Computed values

We ran GGA-PBEsol on rhombohedral AuAg6 (space group R-3m, #166) (under an applied pressure of 5 GPa) and found that its electronic density of states near the Fermi level (within about 0.2 eV) is 0.268 states/eV per atom. When p-type conduction in tetragonal HoBi2O4Cl (space group P4/mmm, #123) is calculated with HSE06 hybrid DFT, the maximum PF/τ at room temperature with a Seebeck coefficient of at least 100 μV/K in magnitude is 9.8 ×10¹⁰ W/(m K² s). When orthorhombic Sc3Mg2Hf2 (space group Cmmm, #65) is calculated with r2SCAN meta-GGA, the absorption cross section per particle volume (C_abs/V) for a small sphere immersed in water, 400 to 700 nm is 16 μm²/μm³ and the absorption cross section per particle volume (C_abs/V) for a small sphere immersed in water, 700 to 1350 nm is 5.1 μm²/μm³. When BaPd2F6 (space group I4/mmm) is calculated with r2SCAN meta-GGA, the Pugh ratio (K/G) is 3.24, the P-wave velocity V_P is 4.46 km/s, the transverse acoustic velocity is 2.09 km/s, the mean sound velocity v_m is 2.35 km/s, the Debye temperature θ_D is 278 K and the minimum phonon thermal conductivity is 0.76 W/m·K. When rhombohedral Y2H4Se (space group R-3m, #166) is calculated with r2SCAN meta-GGA, the ΔE_f is -1.12 eV/atom. We ran r2SCAN meta-GGA on the (0001) face of trigonal SrRhTeO6 (space group P-31c, #163) (terminated by half a plane of Sr over 3 O, from the bulk band edges) and found that its E_vac − E_CBM is 3.19 eV. We ran rVV10 on monoclinic C26H16O2 (space group P21/c, #14) (+3% (010) biaxial strain) and found that its average volume per atom is 9.9 Å^3/atom. Experimentally, unstrained C26H16O2 (P21/c) has a volume of 10.26 Å³/atom (296 K, diffraction). When tetragonal InGeNbO6 (space group P42nm, #102) is calculated with r2SCAN meta-GGA, the rms displacement of O along c at 298 K is 0.067 Å and the O RMS displacement ⊥ c at 298 K is 0.075 Å. We ran HSE06 hybrid DFT on a Ta vacancy in monoclinic LiTa3O8 (space group C2/c, #15) (8f site at (0.24, 0.09, 0.75)) and found that its zero-phonon line for electron capture in charge state -1 is 2.66 eV, its d_FC (electron capture, initial charge state -1) is 1.99 eV, its ⟨ħω⟩ (e⁻ capture, initial q = -1) is 85 meV and its configuration-coordinate crossing-point barrier for electron capture by the -1 charge state is 0.06 eV. When a Pd vacancy in monoclinic BaPd(PO4)2 (space group C2/m, #12) is calculated with r²SCAN with HSE06 band edges, the number of unpaired electrons in the 0 charge state is 2, the number of unpaired electrons in the -1 charge state is 1, the number of unpaired electrons in the -2 charge state is 2 and the number of unpaired electrons in the -3 charge state is 1. We ran r²SCAN+rVV10 on (In2O3)0.95(Ga2O3)0.05 glass (remark: a learned potential made the glass) and found that its isochoric specific heat capacity from harmonic phonons at 100 K is 0.168 J g⁻¹ K⁻¹, its isochoric specific heat capacity from harmonic phonons at 150 K is 0.241 J g⁻¹ K⁻¹, its isochoric specific heat capacity from harmonic phonons at 200 K is 0.296 J g⁻¹ K⁻¹, its isochoric specific heat capacity from harmonic phonons at 250 K is 0.336 J g⁻¹ K⁻¹, its isochoric specific heat capacity from harmonic phonons at room temperature is 0.364 J g⁻¹ K⁻¹ and its isochoric specific heat capacity from harmonic phonons at 400 K is 0.398 J g⁻¹ K⁻¹. When monoclinic Sr2RuCuZn6 (space group C2/m, #12) is calculated with GGA-PBEsol, the ΔE_f is -0.11 eV/atom. When monoclinic copper(I) ferrite (space group C2/m, #12) (-1.2% (001) biaxial strain) is calculated with GGA-PBEsol, the magnetic moment per atom is 0.00 μ_B/atom. As measured, unstrained CuFeO2 (delafossite, rhombohedral, R-3m) has a saturation moment per atom of 1.25 μB (powder, in a saturating field, 8 K, pulsed-field magnetization). When triclinic In24RhAs7Se24 (space group P1, #1) (without spin polarization) is calculated with r²SCAN+rVV10, the ΔE_f is -0.55 eV/atom. When rhombohedral Bi3InSe6 (space group R3m, #160) is calculated with HSE06 with spin–orbit coupling, the intrinsic a-axis thermopower at room temperature is -245 uV/K, the intrinsic a-axis thermopower at 600 K is -177 uV/K and the intrinsic a-axis thermopower at 900 K is -149 uV/K. When tetragonal Mg3In (space group I4/mmm, #139) is calculated with r2SCAN meta-GGA, the reflectivity at 450 nm is 86 %, the reflectivity at 550 nm is 85 %, the reflectivity at 633 nm is 87 % and the reflectivity at 650 nm is 87 %. When the (010) face of monoclinic Au6Ag5Sn (space group C2/m, #12) (4.4 Å slab) is calculated with EV93, the E_vac − E_F is 3.87 eV. When the 121Sb Mössbauer spectrum of FeMoSbO6 (space group P42nm) is calculated with r2SCAN meta-GGA, the isomer shift (IS) at the Sb site relative to InSb is 6.73 mm/s, the antimony nuclear quadrupole coupling e²Qq is 4.27 mm/s, the electric field gradient (EFG) V_zz at antimony nuclei is -9.74 ×10²¹ V/m² and the antimony electric field gradient (EFG) asymmetry parameter is 0.65. We ran r²SCAN+rVV10 on monoclinic ZrSe2Br2 (space group C2/m, #12) and found that its effective electron mass at 8° to the [10−1] direction is 0.54 m_0, its electron effective mass m_e* along the b direction is 1.1 m_0 and its effective electron mass at 6° to the [101] direction is 1.6 m_0. We ran r²SCAN with HSE06 band edges on the P interstitial in 4H-carborundum (space group P63mc, #186) (growth conditions most conducive to defect formation) (remark: further charges may be stable) and found that its formation energy (charge +3, Fermi level at VBM) is 4.87 eV, its formation energy (charge +2, Fermi level at VBM) is 6.57 eV, its formation energy (charge +1, Fermi level at VBM) is 7.07 eV, its formation energy (charge 0, Fermi level at VBM) is 9.38 eV, its formation energy (charge -1, Fermi level at VBM) is 11.65 eV and its formation energy (charge -2, Fermi level at VBM) is 15.32 eV. When tetragonal Ga5PAs4 (space group I-4, #82) is calculated with GGA-PBEsol, the minimum optical phonon frequency ω_min at the Γ point (imaginary modes negative) is 89.23 cm⁻¹. We ran r²SCAN+U and HSE06 on rhombohedral Mn2TiSnO6 (space group R3, #146) and found that its ε_s is 22.7. We ran r2SCAN meta-GGA on Be3N2 (space group P63/mmc) and found that its average volume per atom is 6.8 Å^3/atom. Experimentally, Be3N2 (Ia-3) has a volume of 6.75 Å³/atom (diffraction). We ran r2SCAN meta-GGA on monoclinic Rb2NaAl2(PO4)3 (space group P21/c, #14) and found that its mean Bader basin volume V_Bader of Rb is 26.3 Å³, its mean Bader basin volume V_Bader of Na is 8.4 Å³, its mean Bader basin volume V_Bader of Al is 3.5 Å³, its mean Bader basin volume V_Bader of P is 2.7 Å³ and its mean Bader basin volume V_Bader of O is 17.1 Å³. When α-dibismuth trimolybdenum dodecaoxide (calculated at 300 K) is calculated with r2SCAN meta-GGA, the grain-interior phonon thermal conductivity parallel to a at 100 nm grain size is 0.84 W/m·K, the κ_L along b in a single 100 nm grain is 0.78 W/m·K and the single-grain lattice thermal conductivity κ_l (c axis, 100 nm grain) is 0.66 W/m·K. When triclinic CaFeN4 (space group P-1, #2) is calculated with r2SCAN meta-GGA, the ΔE_f is -0.20 eV/atom. We ran r²SCAN+rVV10 with HSE06 band edges on P63mc BeO(10-10) on R3m InSe(0001) and found that its VBM of BeO relative to InSe is -2.87 eV and its CBM of BeO relative to InSe is 5.60 eV. When cubic ZrCu4Al (space group F-43m, #216) is calculated with r2SCAN meta-GGA, the elastic shear modulus is 47.7 GPa, the E-modulus is 129 GPa, the transverse contraction ratio is 0.36, the mass density is 7.49 g/cm^3, the bulk modulus of elasticity is 149 GPa and the Ranganathan–Ostoja-Starzewski anisotropy index is 1.5. When the (110) surface of ScNiAl4 (space group P21/m) (11.4 Å film) is calculated with r2SCAN meta-GGA, the E_vac − E_F is 4.10 eV. When Mg3Au4Al2 (space group C2/m) is calculated with r2SCAN meta-GGA, the average net Bader charge per Mg atom is 1.62 e, the average net Bader charge per Au atom is -2.05 e and the average net Bader charge per Al atom is 1.67 e. When p-type conduction in cubic Zn4P6N12Te (space group I-43m, #217) is calculated with r²SCAN with spin–orbit coupling (remark: The holes are so heavy that they may hop rather than move in bands, which the calculation assumes), the (S²σ/τ)_max at room temperature is 15 ×10¹⁰ W/(m K² s), the (S²σ/τ)_max at T = 600 K is 16 ×10¹⁰ W/(m K² s) and the (S²σ/τ)_max at T = 900 K is 16 ×10¹⁰ W/(m K² s). When orthorhombic TiPdIn2 (space group Cmcm, #63) is calculated with r2SCAN meta-GGA, the ρ × λ (worst axis) is 71.4 ×10⁻¹⁶ Ω m².